We ran r²SCAN on a cubic ordered W$_{0.5}$Mo$_{0.5}$(111) slab (space group Fd$\bar{3}$m) (7.3 Å thick) and found that its work function is 4.28 eV. We ran r²SCAN on tetragonal CuZn$_4$Ga (space group I4/mcm) and found that its field gradient Vzz (Cu) is -1.06 ×10²¹ V/m², its field gradient's asymmetry (Cu) is 0.00, its quadrupole coupling size (Cu) is 5.65 MHz, its highest NQR line (Cu) is 2.82 MHz, its field gradient Vzz (Zn) is 2.56 ×10²¹ V/m² and its field gradient's asymmetry (Zn) is 0.16. We ran GGA-PBEsol on Pt2Mo-type MoNi$_2$ and found that its net magnetic moment is 0.00 μB per atom. When the V$_{\mathrm{Te}}^{0}$ defect in rhombohedral PtTe (space group R$\bar{3}$m) (tellurium-rich environment) is calculated with r²SCAN+rVV10, the unrelaxed formation energy is 2.57 eV and the change of net moment is 0.0 μB. When orthorhombic GeTe$_2$F$_{12}$ (space group Pnnm) is calculated with r²SCAN, the nearest neighbours (Ge–F) is 1.80 Å and the nearest neighbours (Te–F) is 1.86 Å. When 3R-TaS$_2$ (under biaxial strain of +2% in the (0001) plane, other dimensions fixed) is calculated with r²SCAN+rVV10, the calculated band gap is 0.00 eV. When monoclinic ScPt$_5$ (space group C2/m) is calculated with r²SCAN, the electrons per atom (filled shells, Sc 3d) is 1.8, the band centre from the Fermi level (filled shells, Sc 3d) is -3.06 eV, the electrons per atom (filled shells, Pt 5d) is 9.0 and the band centre from the Fermi level (filled shells, Pt 5d) is -3.28 eV. In experiments on ZrB12 (Fm-3m), the Debye temperature is 970 K (cubic dodecaboride (UB12 type), single crystal, 0 K, calorimetric, relaxation calorimetry). We ran r²SCAN on cubic ZrB$_{12}$ (space group Fm$\bar{3}$m) (remark: metallic, and in good metals electrons carry most of the heat) and found that its electronic thermal conductivity by Wiedemann Franz at 300 K is 36 W/(m K), its bulk over shear modulus is 1.11, its longitudinal sound speed is 12.1 km/s, its transverse sound speed is 7.72 km/s, its mean sound speed is 8.48 km/s, its Debye temperature is 1275 K and its minimum lattice thermal conductivity is 3.9 W/(m K). When monoclinic InAs$_3$O$_9$ (space group Cc) is calculated with r²SCAN, the elastic constant (C44) is 28.8 GPa, the elastic constant (C55) is 23.6 GPa, the elastic constant (C66) is 36.4 GPa, the elastic constant (C15) is -10.2 GPa, the elastic constant (C25) is -2.3 GPa and the elastic constant (C35) is -3.6 GPa. We ran r²SCAN+rVV10 on a monoclinic KGdGeS$_4$(001) slab (space group P2$_1$) (terminated by K over S, from the bulk band edges) and found that its surface ionization energy is 4.39 eV. When hexagonal Mo$_4$InGaC$_2$ (space group P$\bar{6}$m2) is calculated with r²SCAN, the resistivity times mean free path along worst axis is 61.5 ×10⁻¹⁶ Ω m². We ran r²SCAN+U on monoclinic Mg$_2$Ni$_3$O$_8$ (space group C2/m) and found that its electronic permittivity is 7.48, its ionic permittivity is 4.15, its refractive index is 2.73, its birefringence is 0.611, its reflectance below the gap is 0.216 and its electronic polarisability is 20.4 Å³ per formula unit. We ran r²SCAN on Zr5Bi3P (space group P63/mcm) and found that its absorption of a small sphere in water (400 to 700 nm) is 15 μm²/μm³ and its absorption of a small sphere in water (700 to 1350 nm) is 4.3 μm²/μm³. When the P$_{\mathrm{Se}}$ defect in rhombohedral HfSn$_2$Se$_6$ (space group R$\bar{3}$) (1/24 substitution) is calculated with r²SCAN+D3(BJ), the substitution energy is 2.16 eV. When cubic YbPt$_4$Hg (space group F$\bar{4}$3m) is calculated with r²SCAN, the mean Bader charge (Yb) is 1.64 e, the mean Bader charge (Pt) is -0.44 e and the mean Bader charge (Hg) is 0.12 e. We ran r²SCAN on trigonal Ca$_2$Pt$_{12}$Ge$_7$ (space group P$\bar{3}$) and found that its states at the Fermi level per eV per atom of its element (Ca 3d) is 0.39, its states at the Fermi level per eV per atom of its element (Pt 5d) is 0.34, its states at the Fermi level per eV per atom of its element (Ge 4s) is 0.061 and its states at the Fermi level per eV per atom of its element (Ge 4p) is 0.32. We ran GGA-PBEsol on rhombohedral ZnSiN$_2$ (space group R$\bar{3}$m) (pressure: 6 GPa) (remark: without LO-TO splitting) and found that its highest zone-center phonon frequency is 743 cm⁻¹. We ran r²SCAN on orthorhombic SrMgIn$_6$ (space group Amm2) and found that its field gradient Vzz (Sr) is 1.51 ×10²¹ V/m², its field gradient's asymmetry (Sr) is 0.97, its quadrupole coupling size (Sr) is 11.1 MHz, its highest NQR line (Sr) is 1.70 MHz, its field gradient Vzz (Mg) is -0.96 ×10²¹ V/m² and its field gradient's asymmetry (Mg) is 0.75. When Zr3C2 (space group P-3m1) (+1.5% biaxial strain in the (11-20) plane) is calculated with HSE, the lowest optical phonon at the zone centre (negative if imaginary) is 116.1 cm⁻¹. When tetragonal Fr$_3$KTe$_2$ (space group P$\bar{4}$m2) is calculated with r²SCAN+rVV10, the energy above hull is 70 meV/atom, the density is 4.65 g/cm³ and the formation energy with spin-orbit coupling is -1.139 eV/atom. We ran HSE on orthorhombic Tl$_3$CuO$_2$ (space group Pnnm) and found that its calculated band gap is 0.67 eV. We ran r²SCAN with HSE06 band edges on Ta vacancy in Na2Ta4O11 (space group R-3c) (site 6b at 0 0 0, in the growth that favours it most) and found that its formation energy with Fermi level at valence band top (charge +2) is 4.70 eV, its formation energy with Fermi level at valence band top (charge 0) is 7.56 eV, its formation energy with Fermi level at valence band top (charge -1) is 9.51 eV, its formation energy with Fermi level at valence band top (charge -2) is 11.77 eV and its formation energy with Fermi level at valence band top (charge -3) is 14.07 eV. When Sc3MoAl8 (space group R3m) is calculated with r²SCAN, the bulk modulus is 110 GPa. We ran r²SCAN on a chemically disordered alloy of Sr$_{0.9}$Ca$_{0.1}$WO$_4$ (space group I4$_1$/a) and found that its volume is 14.5 Å³ per atom.